Simulation summary

## LiPb2O2Cl (space group Cm)
r2SCAN+rVV10, harmonic results
ratio of the lowest phonon gap's upper edge to its lower (1 if there is no gap) by r2SCAN: 1.36
zero-point energy by r2SCAN: 43.4 meV per atom
vibrational entropy at 298 K by r2SCAN: 190.8 J/(mol K)

## MgPtSi (space group #62)
PET-MAD, harmonic (on a structure that the potential relaxed and DFT didn't) results
ratio of the lowest phonon gap's upper edge to its lower (1 if there is no gap) by a learned potential: 1.2
zero-point energy by a learned potential: 37.3 meV per atom
vibrational entropy at 298 K by a learned potential: 93.9 J/(mol K)
harmonic heat capacity at 298 K by a learned potential: 68.1 J/(mol K)

## RuTe2 (space group #205), element: Te
PBEsol, harmonic, at constant volume results
harmonic heat capacity at 298 K by PBEsol: 70.5 J/(mol K)
experiment: heat capacity = 72.42 J/(mol K) (powder, 298.15 K, adiabatic calorimetry)

## KNaF2 (space group #227)
PBEsol, harmonic results
ratio of the lowest phonon gap's upper edge to its lower (1 if there is no gap) by PBEsol: 1
zero-point energy by PBEsol: 33.9 meV per atom
vibrational entropy at 298 K by PBEsol: 122.4 J/(mol K)
harmonic heat capacity at 298 K by PBEsol: 93.2 J/(mol K)

## KRhTe2 (space group #164), element: Te
a learned potential, harmonic, on a structure that the potential relaxed and DFT didn't results
ratio of the lowest phonon gap's upper edge to its lower (1 if there is no gap) by a learned potential: 1.09
zero-point energy by a learned potential: 25.2 meV per atom
vibrational entropy at 298 K by a learned potential: 152.4 J/(mol K)
mean frequency of Te's vibrations by a learned potential: 122 cm⁻¹
root-mean-square displacement of Te along one axis at 298 K by a learned potential: 0.089 Å

## chalcopyrite AgGaSe2 (space group I-42d), element: Ag
r2SCAN, harmonic, at constant volume results
harmonic heat capacity at 298 K by r2SCAN: 95.2 J/(mol K)

## CaCd2P2 (space group #164)
DFT (PBEsol) results
lowest optical phonon at the zone centre (negative if imaginary): 76.12 cm⁻¹
mean linear thermal expansion coefficient at 300 K: 14.19 10⁻⁶/K
thermal expansion coefficient across the c axis at 300 K: 11.12 10⁻⁶/K
thermal expansion coefficient along the c axis at 300 K: 20.32 10⁻⁶/K
mean Grüneisen parameter at 300 K: 1.500
heat capacity at constant pressure at 300 K: 119.05 J/(mol K)

## BaPd2P4 (space group I4/mmm)
PBEsol, quasi-harmonic to first order, at constant pressure, with the electrons' part, if any results
heat capacity at constant pressure at 300 K by PBEsol: 160.3 J/(mol K)